[DFT (r2SCAN)] LaNiAs (space group P-6m2): imaginary dielectric function ε_2 (interband only) at 0.5 eV = 6.4, imaginary dielectric function ε_2 (interband only) at 0.75 eV = 7.3, imaginary dielectric function ε_2 (interband only) at 1 eV = 29, imaginary dielectric function ε_2 (interband only) at 1.25 eV = 20, imaginary dielectric function ε_2 (interband only) at 1.5 eV = 18, imaginary dielectric function ε_2 (interband only) at 2 eV = 16
[r2SCAN+rVV10] La5Se5S2 (space group C2/m): spectral extent of optical hyperbolicity = 0.28 eV, avg. Im ε_inter for λ from 800 to 2500 nm = 2.8
[DFT (r2SCAN)] (100) B2 NiGa surface (space group Pm-3m), outermost layer a half layer of Ga, subsurface Ni: outward relaxation of surface Ga atoms relative to the slab center = -0.18 Å
[DFT (r2SCAN)] MoNiPt6 (space group P4/mmm): asymmetry parameter of the electric field gradient at Mo = 0.12, V_zz at the Ni nucleus = -13.0 ×10²¹ V/m², asymmetry parameter of the electric field gradient at Ni = 0.01
[r2SCAN + SOC] Si2Se (space group Cmcm) (remark: The undoped crystal's own electrons and holes change the coefficient by 10 μV/K or more up to 10¹⁹ per cm³ at 300 K, up to 10²⁰ at 600 K and up to 10²⁰ at 900 K, and the second set's often at heavier doping and lower temperature too. Those values, of which some even have their sign reversed, hang on the gap, and on giving electrons and holes the same relaxation time. r2SCAN usually makes a gap too narrow. HSE06 gives these bands a gap of 0.50 eV): a-axis electrical conductivity per relaxation time σ/τ of the undoped material at 300 K = 1.3 ×10¹⁸ per Ω m s, a-axis electrical conductivity per relaxation time σ/τ of the undoped material at 600 K = 6.1 ×10¹⁸ per Ω m s, a-axis electrical conductivity per relaxation time σ/τ of the undoped material at 900 K = 12 ×10¹⁸ per Ω m s, relaxation-time-normalized electrical conductivity of the undoped crystal parallel to the b axis at 300 K = 0.19 ×10¹⁸ per Ω m s, relaxation-time-normalized electrical conductivity of the undoped crystal parallel to the b axis at 600 K = 0.80 ×10¹⁸ per Ω m s, relaxation-time-normalized electrical conductivity of the undoped crystal parallel to the b axis at 900 K = 1.5 ×10¹⁸ per Ω m s
[r2SCAN+rVV10 shifted to the HSE06 gap] KBiMgBr6 (space group P312): direct-transition absorption onset at α = 1 × 10⁴ cm⁻¹ = 4.31 eV, theoretical absorption onset energy minus bandgap = 0.02 eV, direct-transition absorption onset at α = 10 × 10⁴ cm⁻¹ = 4.41 eV, α_direct at λ = 589 nm = 0.00 per μm, ideal solar cell efficiency for a 0.5 μm thick absorber with direct absorption only = 0.0 %
[hybrid DFT (HSE06)] Ga4SnO7 (space group Pmn21), V_{O}, Wyckoff position 4b at (0.14, 0.18, 0.65) (remark: further charges may be stable): transition level ε(2+/0) measured from the VBM = 1.67 eV, transition level ε(2+/0) measured down from the CBM = 2.23 eV
[r2SCAN+D3(BJ)] rutile GeO2 (space group P42/mnm), -1% [110] uniaxial strain (remark: without LO-TO splitting): highest-frequency Γ mode without LO–TO splitting = 876 cm^-1; vs expt.: unstrained GeO2 (rutile-type, P42/mnm): highest zone-centre phonon 873 cm⁻¹ (300 K, micro-Raman spectroscopy)
[r2SCAN+rVV10] TlScSn2Br8 (space group P-1): ⟨q_Bader⟩(Tl) = 0.72 e, ⟨q_Bader⟩(Sc) = 1.91 e, ⟨q_Bader⟩(Sn) = 1.21 e, ⟨q_Bader⟩(Br) = -0.63 e
[r2SCAN+U] delafossite AgCoO2 (space group R-3m): V_zz at the Ag nucleus = -16.3 ×10²¹ V/m², asymmetry parameter of the electric field gradient at Ag = 0.00, V_zz at the Co nucleus = -0.23 ×10²¹ V/m², asymmetry parameter of the electric field gradient at Co = 0.00, unsigned quadrupole coupling constant (QCC) of Co = 2.34 MHz, highest ν_NQR(Co) = 0.501 MHz
[DFT (r2SCAN)] SrAgIn3 (space group Cmcm): reflectivity at 450 nm = 60 %, reflectivity at 550 nm = 55 %, reflectivity at 633 nm = 60 %, reflectivity at 650 nm = 60 %
[DFT (r2SCAN)] La2PtZn3Al4 (space group P-4m2): unscreened free-carrier plasma energy ħω_p = 4.47 eV, smallest principal value of unscreened ħω_p = 4.14 eV, energy of the lowest plasmon mode = 13.21 eV, LSPR quality factor −ε′/ε″ (λ = 633 nm) = 0.09, opaque-surface solar absorptance α_sol = 40 %, VLT (10 nm film) = 22 %
[DFT (r2SCAN)] PdAu2F8 (space group P21/c): average Bader volume of Pd = 14.6 Å3, average Bader volume of Au = 17.2 Å3, average Bader volume of F = 13.6 Å3
[hybrid DFT (HSE06)] LaY4Cu (space group P4/mmm): theoretical band gap E_g = 0.00 eV
[DFT (r2SCAN)] Y2RuZn2 (space group Immm): ⟨q_Bader⟩(Y) = 1.50 e, ⟨q_Bader⟩(Ru) = -1.70 e, ⟨q_Bader⟩(Zn) = -0.65 e
[r2SCAN+rVV10] Cm2AsSe (space group R-3m): mean atomic basin volume of curium from Bader analysis = 21.0 Å3, average Bader volume of As = 29.9 Å3, average Bader volume of Se = 29.7 Å3
[HISS] Ba2AgAsO6 (space group I4/m), at the lattice parameters of Ba2AgSbO6: theoretical E_g (direct) = 2.259 eV
[PBE0] EuIn2As2 (space group P63/mmc): Debye temperature θ_D = 251 K
[r2SCAN + SOC] C40 CrSi2 (space group P6222), electrons (remark: The undoped crystal's own electrons and holes change the coefficient by 10 μV/K or more up to 10¹⁹ per cm³ at 600 K and up to 10²⁰ at 900 K, and the second set's often at heavier doping and lower temperature too. Those values, of which some even have their sign reversed, hang on the gap, and on giving electrons and holes the same relaxation time. HSE06 gives these bands a gap of 1.37 eV): maximum PF/τ at 300 K = 11 ×10¹⁰ W/(m K² s), maximum PF/τ at 600 K = 30 ×10¹⁰ W/(m K² s), maximum PF/τ at 900 K = 47 ×10¹⁰ W/(m K² s)
[OFR2] Mg3W2N6 (space group I4/mmm): density of states N(E) averaged over approximately E_F ± 0.4 eV = 0.075 states/eV per atom
[DFT (r2SCAN)] CaSnF6 (space group R-3): elastic modulus c11 = 22.8 GPa, elastic modulus c12 = -13.7 GPa, elastic modulus c13 = 8.4 GPa, elastic modulus c33 = 35.9 GPa, elastic modulus c44 = 24.8 GPa, elastic modulus c14 = -13.5 GPa
[r2SCAN+U] Mn3TiP6Te2O24 (space group R3): μ_0M = 0.12 T
[r2SCAN shifted to the HSE06 gap] K2(ClF4)(HF2) (space group P-1): n(589 nm) at 34° from the b axis = 1.36, refractive index at 589 nm for light polarized at 32° to a = 1.65, refractive index (589 nm, 36° from c) = 1.66
[hybrid DFT (HSE06)] MgAgZn2 (space group I-4m2) (remark: doubtful: it includes the strain energy of another functional's geometry): ΔE_f = -0.07 eV per atom
[DFT (r2SCAN)] BaGa2Al2 (space group I4/mmm): NN Ga–Al separation = 2.68 Å, NN Ba–Al separation = 3.53 Å
[r2SCAN+rVV10] KCrO3(IO3) (space group P21/c): ΔE_f = -1.37 eV per atom
[DFT (r2SCAN)] LaAu3Sn (space group Cmcm): density of states at the Fermi level = 0.44 per eV per atom
[r2SCAN+U] Sr4Ta3VO12 (space group Im-3m): imaginary dielectric function ε_2 (interband only) at 3 eV = 0.38, imaginary dielectric function ε_2 (interband only) at 5 eV = 1.2
[DFT-PBEsol] La2RhSn4 (space group Amm2), (010) surface, 11.5 Å film (remark: doubtful: the cell's symmetry or starting geometry may have kept it from a lower structure): separation of the film's two opposite outermost atomic planes = 9.702 Å
[r2SCAN+rVV10] TiSi2(010) [Cmcm]/Fe2O3(10-11) junction: shortest interatomic distance across the interface = 1.91 Å, interface dipole (ID) = -0.802 eV
[DFT (r2SCAN)] (11-20) LiCa3OsO6 surface (space group R-3c), outermost layer Ca2O2, subsurface Ca: specific surface energy = 1.12 J/m²
[DFT (r2SCAN)] SrCaPd (space group P21/c): bulk modulus B_0 = 28 GPa